DFT results

With revPBE, we obtain for NH6AsO4 [I-42d] a volume of 10.6 Å³/atom. Experimentally, it has a volume of 9.53 Å³/atom (diffraction). Calculations on Sr3Al2ZrO8 [P-3m1, No. 164] with r2SCAN meta-GGA (remark: has imaginary modes) yield a most imaginary phonon frequency of -115 cm-1, a highest phonon frequency of 994 cm-1 and a highest longitudinal phonon frequency at gamma of 993 cm-1. Calculations on monoclinic CuF2 [P21/c, No. 14] with r2SCAN meta-GGA yield a shear modulus of 30.5 GPa, a Young's modulus of 81.7 GPa, a Poisson ratio of 0.34, a density of 4.90 g/cm³, a hydrostatic bulk modulus of 80.2 GPa and a universal anisotropy index of 2.5. In experiments on CuF2 (P21/c), the density is 4.85 g/cm³. Calculations on ScTeSe [Cm, No. 8] with r2SCAN meta-GGA (remark: doubtful: the gap is so narrow that the bands may be crossed or inverted) yield a calculated band gap of 0.07 eV. With r2SCAN+rVV10, we obtain for YAgSe2 [P212121] a net magnetic moment of 0.00 μB/atom. Calculations on PdH6C4O4 [P21/m] with r2SCAN+rVV10 yield an electron mass (along b) of 4.0 m_e. Calculations on CsScSe2 [C2/c, No. 15] with HSE06 hybrid DFT yield a volume of 36.7 Å³/atom. With r2SCAN meta-GGA, we obtain for Zr6In5Al [Immm, No. 71] a plasma frequency of 4.21 eV, a rms Fermi velocity of 5.24 ×10⁵ m/s, a resistivity times mean free path of 15.3 ×10⁻¹⁶ Ω m², a lowest plasma frequency of 3.45 eV, a highest plasma frequency of 4.56 eV and a resistivity times mean free path along best axis of 12.9 ×10⁻¹⁶ Ω m². Calculations on AlB2-type HfB2 [P6/mmm, No. 191] with r2SCAN+SOC (remark: The undoped crystal's own electrons and holes change the coefficient by 10 μV/K or more up to 10²¹ per cm³ at 300 K, up to 10²¹ at 600 K and up to 10²¹ at 900 K, and the second set's often at heavier doping and lower temperature too. Those values, of which some even have their sign reversed, hang on the overlap, and on giving electrons and holes the same relaxation time. r2SCAN can close a real gap. HSE06 gives these bands no gap) yield a undoped conductivity over relaxation time (a, 300 K) of 450 ×10¹⁸ per Ω m s, a undoped conductivity over relaxation time (a, 600 K) of 450 ×10¹⁸ per Ω m s, a undoped conductivity over relaxation time (a, 900 K) of 440 ×10¹⁸ per Ω m s, a undoped conductivity over relaxation time (c, 300 K) of 420 ×10¹⁸ per Ω m s, a undoped conductivity over relaxation time (c, 600 K) of 410 ×10¹⁸ per Ω m s and a undoped conductivity over relaxation time (c, 900 K) of 410 ×10¹⁸ per Ω m s. Calculations on BaAg2In10 [Fmmm, No. 69] with r2SCAN meta-GGA yield an elastic constant (C11) of 74.3 GPa, an elastic constant (C12) of 33.1 GPa, an elastic constant (C13) of 34.0 GPa, an elastic constant (C22) of 77.1 GPa, an elastic constant (C23) of 33.5 GPa and an elastic constant (C33) of 47.9 GPa. With r2SCAN meta-GGA, we obtain for SrPtAl4Ge2 (001) [P4/mmm, No. 123] a surface energy of 0.53 J/m2. Calculations on GeSi3 [Pmma] (+2% uniaxial strain along [100]) with DFT (PBEsol) yield a volume of 20.9 Å³/atom. Calculations on a 2D sheet of In4S2Se3Te with r2SCAN meta-GGA (remark: doubtful) yield an electron affinity of 5.55 eV. Calculations on substitutional sulfur on the nitrogen site in Cu3N [Pm-3m, No. 221] (substituted fraction x = 1/8) with HSE06 hybrid DFT yield a calculated gap between filled and empty levels of 0.000 eV. Calculations on HfTi3Sn2C2 [P3m1, No. 156] with r2SCAN meta-GGA yield a mean interband ε2 from 800 to 2500 nm of 25. With r2SCAN meta-GGA, we obtain for a neutral vacancy on the calcium sublattice in CaAg [Cmcm, No. 63] (Ca-rich growth conditions) a formation energy of 2.01 eV. Calculations on TaRu(101) [P4/mmm] on ZrSiO4(110) [I41/amd] with r2SCAN+rVV10 yield a shortest distance across of 2.10 Å and an interface dipole of 0.38 eV. Calculations on MgAuIn [F-43m, No. 216] with r2SCAN meta-GGA yield a mean Bader charge (Mg) of 1.57 e, a mean Bader charge (Au) of -1.85 e and a mean Bader charge (In) of 0.28 e. Calculations on GdPd [Cmcm] with AM05 yield a formation energy of -0.82 eV/atom. In the lab, GdPd (Cmcm) shows a formation enthalpy of -165 kJ/mol (by direct synthesis calorimetry). Calculations on In3Ga2P5 [Imm2, No. 44] with PET-MAD-S 1.6 (machine-learned potential) (remark: without LO-TO splitting) yield a highest zone-center phonon frequency of 363 cm-1. With DFT-LDA, we obtain for CrCo2Ru [I-4m2, No. 119] a density of states within about 0.4 eV of the Fermi level of 1.401 states/eV per atom. With r2SCAN meta-GGA, we obtain for MgNbCo2 [Fm-3m, No. 225] an interband ε2 (3 eV) of 22 and an interband ε2 (5 eV) of 6.5. Calculations on a neutral vacancy on the tantalum sublattice in ZrTaN [P4/nmm, No. 129] (Ta-rich growth conditions) with r2SCAN meta-GGA yield a unrelaxed formation energy of 3.84 eV and a change of net moment of 0.0 μB. Calculations on UCuGa (11-20) [P63/mmc, No. 194] (UCuGa-terminated, with UCuGa beneath) with r2SCAN meta-GGA yield a tensile surface stress averaged over directions of 1.7 N/m.